## Pb3Hg5S6Se2 (P3m1)
r2SCAN results
formation enthalpy: -0.31 eV per atom

## CaPN (#11)
r2SCAN results
mean atomic volume: 16.7 Å³ per atom

## (120) Pt2MoSi3 surface (#26)
r2SCAN results
γ_surf: 1.88 J/m^2

## MgF2 (Pa-3), (111) surface
r2SCAN results
surface ionization energy: 9.41 eV

## Ca2Pt2Ge (C2/c)
HSE06 results
theoretical energy band gap: 0.00 eV

## (130) TiHfO surface (#65)
r2SCAN results
WF: 3.50 eV

## C5H5NIBr (#2)
r2SCAN+rVV10 shifted to the HSE06 gap results
photon energy at which the direct absorption coefficient reaches 1 μm⁻¹: 2.98 eV
theoretical onset–gap separation (E_onset − E_gap): 0.11 eV
photon energy at which the direct absorption coefficient reaches 10 μm⁻¹: 3.28 eV
direct-transition absorption coefficient α(589 nm): 0.00 per μm
maximum theoretical PV efficiency for a 0.5-micrometer-thick absorber (direct absorption only): 4.8 %

## HfZrO4 (Pc), Ga on Hf's site next to Mg on Hf's site, an ordered alloy
r2SCAN results
remark: the host may rearrange around Ga_Hf–Mg_Hf(+2); the host may rearrange around Ga_Hf(+1); the host may rearrange around Mg_Hf(+1); a lower state of Mg_Hf(+1) may be missing
E_bind for (Ga_Hf-Mg_Hf)^•• from Ga_Hf^• + Mg_Hf^• (positive = bound): 0.80 eV

## WBi2YO8 (#65)
r2SCAN results
total magnetic moment per atom: 0.00 μB per atom

## Au2HPS4 (#1), ε_biax = +3% in the (001) plane, all other strains zero
HSE06 results
theoretical minimum direct band gap: 3.357 eV

## amorphous Se0.7Ge0.24Sb0.06
a learned potential results
dens.: 4.096 g/cm3
atom density: 30.825 atoms/nm³

## rhombohedral lanthanum cobalt manganese oxide
r2SCAN+U results
Co NQCC (absolute value): 105 MHz
frequency of the uppermost Co NQR line: 22.4 MHz
EFG tensor eigenvalue V_zz for Mn: 0.24 ×10²¹ V/m²
asymmetry parameter of the electric field gradient at Mn: 0.00
Mn NQCC (absolute value): 1.92 MHz
frequency of the uppermost Mn NQR line: 0.576 MHz

## AlIn2Sb3 (#119)
r2SCAN+rVV10 and r2SCAN results
average electronic dielectric constant: 12.85

## CrMn4S8 (#166)
HSE06 results
theoretical band gap in one spin channel: 1.89 eV

## Nb2Mg2O7 (#2), conduction electrons
r2SCAN with spin–orbit coupling results
remark: The electrons are so heavy that they may hop rather than move in bands, which the calculation assumes
thermopower at 600 K for a doping level of 1e+18 cm⁻³: -771 μV/K
thermopower at 600 K for a doping level of 1e+19 cm⁻³: -573 μV/K
thermopower at 600 K for a doping level of 1e+20 cm⁻³: -374 μV/K
thermopower at 600 K for a doping level of 1e+21 cm⁻³: -177 μV/K

## Ca3Al2N4 (P21/c)
r2SCAN results
mean atomic volume: 13.6 Å³ per atom
experiment: volume = 13.71 Å³/atom (293 K, diffraction)

## Bi2YBa2 (#72)
r2SCAN+rVV10 results
absolute value of the spin moment μ_S at the Y site (SOC included): 0.34 μB

## orthorhombic zinc silicon nitride (#33)
HSE06, of the electrons alone, at long wavelengths results
optical birefringence: 0.036
refractive index (RI): 2.147
experiment: ZnSiN2 (Pna21): refractive index = 2.205 (film, at 676.4 nm, along c, TE max guided mode, assumed to be n_z)

## Sm3GaO6 (Cmc21)
r2SCAN results
remark: 4f levels left out
switching energy barrier ΔE (upper limit): 237 meV/atom
upper bound on the polar well depth: 237 meV/atom
ideal polarisation reversal field (upper limit): 178 MV/cm
energy of the nonpolar reference structure relative to the polar phase: 237 meV/atom

## Re2Ho5O12 (#12)
r2SCAN results
stiffness coefficient c44: 63.8 GPa
stiffness coefficient c55: 86.9 GPa
stiffness coefficient c66: 65.2 GPa
stiffness coefficient c15: 1.7 GPa
stiffness coefficient c25: 4.6 GPa
stiffness coefficient c35: -12.0 GPa

## PbCsPO4 (#62)
r2SCAN results
rms vibrational amplitude of P in the a direction at 298 K: 0.113 angstrom
rms displacement of P along the b axis at 298 K: 0.100 angstrom
square root of the c-axis mean-square displacement (MSD) of P at 298 K: 0.134 angstrom
rms vibrational amplitude of O in the a direction at 298 K: 0.144 angstrom
rms displacement of O along the b axis at 298 K: 0.144 angstrom
square root of the c-axis mean-square displacement (MSD) of O at 298 K: 0.166 angstrom

## (10-10) bcc vanadium metal surface, d_slab = 11.1 Å
rev-vdW-DF2 results
N(E) within ~0.2 eV of E_F: 1.706 states/eV per atom

## WC-type NbN (P-6m2)
r2SCAN results
4d orbital population per Nb atom (occupied states): 3.5
occupied Nb 4d band center relative to the Fermi level: -3.49 eV
2p orbital population per N atom (occupied states): 4.1
occupied N 2p band center relative to the Fermi level: -5.07 eV

## Fe4Hf4Si7 (#139)
r2SCAN results
formation enthalpy: -0.64 eV per atom

## amorphous Al48Zr31La21 oxide
r2SCAN+rVV10 results
remark: a learned potential made the glass
Cahill–Pohl κ_min at room temperature: 1.0 W/m·K
high-temperature limit of the Cahill-Pohl minimum thermal conductivity: 1.2 W/m·K
speed of sound (longitudinal): 5.75 km s⁻¹
shear sound velocity: 3.07 km s⁻¹

## BiAu2Na4As (#38)
r2SCAN results
mean atoms-in-molecules (AIM) charge on Na: 0.82 e
mean atoms-in-molecules (AIM) charge on Au: -0.64 e
mean atoms-in-molecules (AIM) charge on Bi: -0.99 e
mean atoms-in-molecules (AIM) charge on As: -0.99 e

## C2H7N3O3 (#33)
r2SCAN+rVV10 results
2p orbital population per N atom (occupied states): 3.5
barycentre of the filled part of the N 2p band referenced to the valence band edge E_v: -6.79 eV

## non-crystalline Hf-Si-Al-O-N (cation ratio Hf:Si:Al = 55:34:11, N/(N+O) = 0.5)
r2SCAN+rVV10 results
remark: a learned potential made the glass; this method failed its lab check; its conductivities tend to be low
κ_AF at 600 K: 0.869 W/m·K

## HoI2Br (#12)
HSE06 results
remark: 4f levels left out
theoretical energy band gap: 3.70 eV

## In4GaP5 (R3m)
rVV10 results
theoretical minimum direct band gap: 0.345 eV
experiment: Ga0.2In0.8P (alloy, F-43m): band gap = 1.54 eV (single crystal, 300 K, direct, absorption)

## LiNa3C2O6 (#187)
HSE06 results
formation enthalpy: -1.75 eV per atom

## CaPF7 (#2), mobile holes (h⁺)
r2SCAN with spin–orbit coupling results
remark: The holes are so heavy that they may hop rather than move in bands, which the calculation assumes
thermopower at room temperature for a doping level of 1e+18 cm⁻³: 843 μV/K
thermopower at room temperature for a doping level of 1e+19 cm⁻³: 644 μV/K
thermopower at room temperature for a doping level of 1e+20 cm⁻³: 446 μV/K
thermopower at room temperature for a doping level of 1e+21 cm⁻³: 246 μV/K